DFT results

At the HSE06+D3 level, D023 hafnium trialuminide shows an average volume per atom of 16.2 Å³/atom.

According to MS2, Sr(NO<sub>3</sub>)<sub>2</sub> (strontium dinitrate) (Pa-3, #205) has an average volume per atom of 13.2 Å³/atom. In experiments on it, the volume is 13.23 Å³/atom (diffraction).

At the r2SCAN level, ordered Mg<sub>0.5</sub>Cd<sub>0.25</sub>Zn<sub>0.25</sub>O (Cm, #8) (biaxially strained by +1% in the (001) plane) shows an average volume per atom of 13.0 Å³/atom.

At the PBEsol level, TaMnRh<sub>2</sub> (P4/mmm, #123) shows an average volume per atom of 14.4 Å³/atom.

According to MACE-MPA-0 (machine-learned potential), K<sub>2</sub>AuCuSe<sub>2</sub> (C2/m, #12) (biaxially strained by -0.75% in the (010) plane) has an average volume per atom of 32.2 Å³/atom.

According to r2SCAN, Sm<sub>3</sub>MnGaS<sub>7</sub> (P6<sub>3</sub>, #173) has an average volume per atom of 21.6 Å³/atom.

At the r2SCAN level, CaPd<sub>6</sub>In<sub>6</sub> (Immm, #71) shows an average volume per atom of 19.1 Å³/atom.

According to HSE06, Hf<sub>5</sub>TiS<sub>6</sub> (P-62m, #189) (biaxially strained by +2% in the (0001) plane) has an average volume per atom of 17.1 Å³/atom.

According to r2SCAN, PdAg<sub>4</sub>Au (C2/m, #12) has an average volume per atom of 16.9 Å³/atom.

At the r2SCAN+rVV10 level, Be<sub>6</sub>As<sub>2</sub>Se<sub>3</sub> (I-4m2, #119) shows an average volume per atom of 15.9 Å³/atom.

According to PBEsol, HfNbCr4 (F-43m) (-1.5% biaxial strain in the (110) plane) has an average volume per atom of 13.7 Å³/atom.

According to r2SCAN+D3(BJ)-ATM, C15 TaV<sub>2</sub> (biaxially strained by -1.6% in the (111) plane) has an average volume per atom of 14.6 Å³/atom. Experiment gives unstrained TaV2 (Fd-3m) a volume of 15.29 Å³/atom (diffraction).

At the r2SCAN level, Ca<sub>2</sub>Au<sub>3</sub>Ga (Cm, #8) shows an average volume per atom of 21.8 Å³/atom.

At the r2SCAN level, Am<sub>2</sub>(CN<sub>2</sub>)<sub>3</sub> (C2/m, #12) shows an average volume per atom of 13.8 Å³/atom.

At the r2SCAN+rVV10 level, Ta(BF4)F4 (I-42m) shows an average volume per atom of 11.9 Å³/atom.

At the r2SCAN level, LiZnVO4 (Imma) shows an average volume per atom of 10.0 Å³/atom.

According to r2SCAN+rVV10, Cs<sub>2</sub>Li<sub>2</sub>TiS<sub>4</sub> (P4<sub>2</sub>/mcm, #132) has an average volume per atom of 26.6 Å³/atom.

According to r2SCAN+U, LiMoF<sub>6</sub> (C2/m, #12) has an average volume per atom of 13.5 Å³/atom.

According to r2SCAN+rVV10, CsBiMnSe<sub>3</sub> (Cmcm, #63) has an average volume per atom of 31.3 Å³/atom.

At the r2SCAN level, La<sub>2</sub>Al<sub>2</sub>Ge (Cmcm, #63) shows an average volume per atom of 25.9 Å³/atom.

At the GAM level, Y<sub>2</sub>FeC (Immm, #71) ((110)-layered antiferromagnetic order) shows an average volume per atom of 21.1 Å³/atom.

At the vdW-DF3-opt1 level, ScTlS2 (R-3m) shows an average volume per atom of 22.5 Å³/atom.

According to r2SCAN, Rb<sub>3</sub>Hg<sub>2</sub>F<sub>9</sub> (P-3m1, #164) has an average volume per atom of 18.4 Å³/atom.

According to PBEsol, Sr<sub>2</sub>GaNbO<sub>6</sub> (Fm-3m, #225) has an average volume per atom of 12.2 Å³/atom.